In the laboratory, CoH7C2PO8 (P21/c, 76 atoms per cell, 130 K, diffraction) shows a volume of the conventional unit cell of 649.5 Å³.
In the laboratory, Mg2Au (Pnma, 12 atoms per cell, diffraction) shows a volume of the conventional unit cell of 228.2 Å³.
In the laboratory, InGd3C (cubic antiperovskite, Pm-3m, Z = 1) shows a volume of the conventional unit cell of 121.5 Å³.
In the laboratory, DyH2 (fluorite, Fm-3m, Z = 4, 298 K) shows a volume of the conventional unit cell of 141 Å³.
According to lab measurements, LiH (rock-salt, Fm-3m, 8 atoms per cell, single crystal, 298 K, deuteride, 7LiD isotopic composition, x-ray diffraction) has a volume of the conventional unit cell of 67.38 Å³.
In the laboratory, TiCl3 (P63/mcm, Z = 2, powder) shows a volume of the conventional unit cell of 198.1 Å³.
In the laboratory, Na2Ti2As2O (I4/mmm, 14 atoms per cell) shows a volume of the conventional unit cell of 253.2 Å³.
In the laboratory, Mn2Gd (Cu2Mg type (C15), Fd-3m, 24 atoms per cell) shows a volume of the conventional unit cell of 461.9 Å³.
According to lab measurements, ThTeO (P4/nmm, 6 atoms per cell, 100 K, diffraction) has a volume of the conventional unit cell of 127.6 Å³.
According to lab measurements, YbFe2Ge2 (CeAl2Ga2 type, I4/mmm, Z = 2) has a volume of the conventional unit cell of 161.7 Å³.
According to lab measurements, Mg2Hg (Pnma, Z = 4, diffraction) has a volume of the conventional unit cell of 252.6 Å³.
According to lab measurements, KCr4O8 (I4/m, Z = 2) has a volume of the conventional unit cell of 279.1 Å³.